DFT results

1. CaY2O4 (space group Fd-3m): r²SCAN main component Vzz of the EFG tensor at Ca 0.00 ×10²¹ V/m², main component Vzz of the EFG tensor at Y -6.06 ×10²¹ V/m², EFG asymmetry parameter η at the Y site 0.00, main component Vzz of the EFG tensor at O -0.29 ×10²¹ V/m², EFG asymmetry parameter η at the O site 0.00, absolute value of the nuclear quadrupole coupling constant of oxygen 0.177 MHz
2. Mg6NiPtPd4 (space group I4/mmm): BEEF-vdW density of states N(E) averaged over approximately EF ± 0.4 eV 0.361 states/eV per atom, isotropic shear modulus μ (Hill approximation) 25.73 GPa, Young's modulus (Voigt–Reuss–Hill average) 70.55 GPa, ν (Hill average) 0.371, longitudinal wave velocity of the polycrystalline aggregate 4.209 km/s, shear sound speed (polycrystalline) 1.907 km/s
3. monoclinic PtAg4 (space group C2/m): r²SCAN elastic constant C44 44.2 GPa, elastic constant C55 39.5 GPa, elastic constant C66 26.0 GPa, elastic constant C15 8.6 GPa, elastic constant C25 13.2 GPa, elastic constant C35 -17.5 GPa
4. P21/m ZrSe3(001) on I-42d ZnGeP2(110): r²SCAN+rVV10 work of separation (WoS) 0.337 J/m², minimum interfacial distance 3.09 Å, potential step due to the interface dipole -0.496 eV
5. orthorhombic FeCoGe4 (space group Cmmm): r²SCAN free-carrier plasma energy without interband screening 2.74 eV, minimum principal-axis bare plasma energy ħω_p,min 2.17 eV, lowest plasmon energy 17.96 eV, absorptance averaged over the solar spectrum in the opaque limit 56 %, fraction of daylight transmitted by a 10-nm-thick film 24 %, width of the energy range where the principal components of Re ε differ in sign 0.10 eV
6. MgB4 (space group Pnma): HSE06 calculated min. direct gap 1.09 eV
7. monoclinic ordered Hf0.25Zr0.25Ti0.5SSe (space group C2/m): vdW-DF2 isotropic shear modulus μ (Hill approximation) 18.52 GPa, Young's modulus (Voigt–Reuss–Hill average) 46.34 GPa, highest Γ-point phonon frequency of the simulation cell 300.1 cm-1, ν (Hill average) 0.251
8. BaAu2Sb2 (space group P21/m), (110) surface: r²SCAN+rVV10 specific surface energy 0.70 J/m²
9. rhombohedral Cs2PbV2O7 (space group R-3m): r²SCAN nearest-neighbour bond length d(V–O) 1.69 Å, nearest-neighbour bond length d(Pb–O) 2.52 Å, nearest-neighbour bond length d(Cs–O) 3.23 Å
10. cubic ZrRu(111) grown on tetragonal Bi2OS2(001): r²SCAN+rVV10 minimum interfacial distance 2.33 Å, potential step due to the interface dipole -1.53 eV
11. trigonal SrAu2Te2 (space group P-3m1): r²SCAN+rVV10 σ_abs/V for a small spherical nanoparticle in water at λ = 400–700 nm 9.1 μm²/μm³, σ_abs/V for a small spherical nanoparticle in water at λ = 700–1350 nm 3.5 μm²/μm³
12. monoclinic Ba2Ru3O10 (space group C2/m): r²SCAN total magnetic moment per atom 0.00 μB/atom
13. monoclinic TlHgMnCl5 (space group C2/c): r²SCAN+U+rVV10 shifted to the HSE06 gap principal refractive index at 589 nm (axis close to the bc-plane normal) 1.96, index of refraction along b at a wavelength of 589 nm 2.00, refractive index (589 nm, 5° from c) 2.02
14. monoclinic NaN3: HSE06+BSE lowest direct exciton binding energy 3.505 eV
15. TaNbNiAl (space group F-43m), on the lattice of TaMoNiAl: r²SCAN c44 35.65 GPa, largest local spin magnetic moment μ_spin 0.001 Bohr magnetons, ν (Hill average) 0.419, longitudinal wave velocity of the polycrystalline aggregate 4.898 km/s, shear sound speed (polycrystalline) 1.826 km/s, θD from elastic constants 252.0 K
16. ordered Hf0.5Zr0.5O2 (space group Pc), (La_Zr–V_O) defect complex, alloy in an ordered configuration: HSE06 charge-state transition level (2+/+) referenced to the VBM 0.44 eV, charge-state transition level (2+/+) under the CBM 5.15 eV, charge-state transition level (+/0) referenced to the VBM 3.93 eV, charge-state transition level (+/0) under the CBM 1.65 eV, charge-state transition level (0/-) referenced to the VBM 4.55 eV, charge-state transition level (0/-) under the CBM 1.04 eV
17. KLaTe2 (space group R-3m), interstitial K, in the growth that favours it most: r²SCAN+rVV10 with HSE06 band edges formation energy at the VBM for charge state +1 -0.60 eV, formation energy at the VBM for charge state 0 1.55 eV
18. monoclinic Cr2CuAgSbS6 (space group C2): HSE06 calculated band-gap energy 0.62 eV
19. orthorhombic LaAu3Bi (space group Cmcm): r²SCAN width of the energy range where the principal components of Re ε differ in sign 0.00 eV, average interband ε₂ between 800 and 2500 nm 38
20. rhombohedral Ti4IrNi3 (space group R-3m): SOGGA atomic volume 13.4 Å3/atom
21. cubic Ti2RuIr (space group Fm-3m): r²SCAN total magnetic moment per atom 0.04 μB/atom
22. tetragonal LaScGa2 (space group P4/mmm): r²SCAN (remark: metallic, and in good metals electrons carry most of the heat) B/G ratio 1.90, longitudinal sound velocity 4.42 km/s, transverse elastic wave velocity vt 2.46 km/s, average sound speed v_avg 2.74 km/s, Debye temperature 289 K, minimum phonon thermal conductivity 0.65 W/mK
23. orthorhombic C3H10Mn2N2Se2 (space group Cmc2_1): r²SCAN+rVV10 vib. free energy (50 K) 209 meV atom⁻¹, vib. free energy (100 K) 207 meV atom⁻¹, vib. free energy (200 K) 199 meV atom⁻¹, vib. free energy (298 K) 186 meV atom⁻¹, vib. free energy (600 K) 126 meV atom⁻¹, vib. free energy (1000 K) 8 meV atom⁻¹
24. trigonal WTeSe(0001) surface (space group P-3m1): r²SCAN+rVV10 specific surface energy 0.19 J/m²
25. monoclinic Sr3Al2As4 (space group C2/c), V_Al, optimal growth conditions for forming the defect: r²SCAN+rVV10 with HSE06 band edges (remark: further charges may be stable) formation energy at the VBM for charge state +3 1.71 eV, formation energy at the VBM for charge state +2 1.87 eV, formation energy at the VBM for charge state +1 1.84 eV, formation energy at the VBM for charge state 0 2.51 eV, formation energy at the VBM for charge state -1 2.78 eV, formation energy at the VBM for charge state -2 3.34 eV
26. hexagonal TlScS2 (space group P6_3/mmc): r²SCAN with spin–orbit coupling (remark: The undoped crystal's own electrons and holes change the coefficient by 10 μV/K or more up to 10¹⁸ per cm³ at 900 K, and the second set's often at heavier doping and lower temperature too. Those values hang on the gap, and on giving electrons and holes the same relaxation time. r2SCAN usually makes a gap too narrow. HSE06 gives these bands a gap of 1.27 eV) ratio of a-axis electrical conductivity to relaxation time at 600 K without doping 0.00039 ×10¹⁸ per Ω m s, ratio of a-axis electrical conductivity to relaxation time at 900 K without doping 0.018 ×10¹⁸ per Ω m s, ratio of c-axis electrical conductivity to relaxation time at 600 K without doping 0.0010 ×10¹⁸ per Ω m s, ratio of c-axis electrical conductivity to relaxation time at 900 K without doping 0.042 ×10¹⁸ per Ω m s
27. trigonal BeZnTe2 (space group P3m1): r²SCAN directionally averaged lattice thermal conductivity κL at 300 K 20.51 W/mK, phonon thermal conductivity perpendicular to the c-axis at 300 K 22.16 W/mK, lattice contribution to the c-axis thermal conductivity at 300 K 17.21 W/mK, mean phonon thermal conductivity κph at 300 K, excluding phonon-isotope scattering 22.33 W/mK
28. Ca4Al6O12S (space group I-43m), electrons: HSE06 with spin–orbit coupling thermopower S with 1e+18 carriers/cm³ at 300 K -389 μV/K, thermopower S with 1e+19 carriers/cm³ at 300 K -199 μV/K, thermopower S with 1e+20 carriers/cm³ at 300 K -61 μV/K
29. gray Se: r²SCAN+rVV10 vib. free energy (50 K) 23 meV atom⁻¹, vib. free energy (100 K) 16 meV atom⁻¹, vib. free energy (200 K) -11 meV atom⁻¹, vib. free energy (298 K) -49 meV atom⁻¹, vib. free energy (600 K) -209 meV atom⁻¹, vib. free energy (1000 K) -481 meV atom⁻¹
30. Ag8GeS6 (space group Pna21), Al on Ge's site: r²SCAN with HSE06 band edges charge-state transition level (0/-) referenced to the VBM 0.06 eV, charge-state transition level (0/-) under the CBM 1.48 eV
31. monoclinic SrAg6Al4Ge2O12 (space group Cm): r²SCAN calculated band-gap energy 0.00 eV
32. tetragonal BaZrO3 (space group I4/mcm): HSE06 calculated min. direct gap 4.70 eV; vs measured: BaZrO3 (cubic perovskite, Pm-3m): smallest direct gap 4.89 eV (UV-visible transmittance)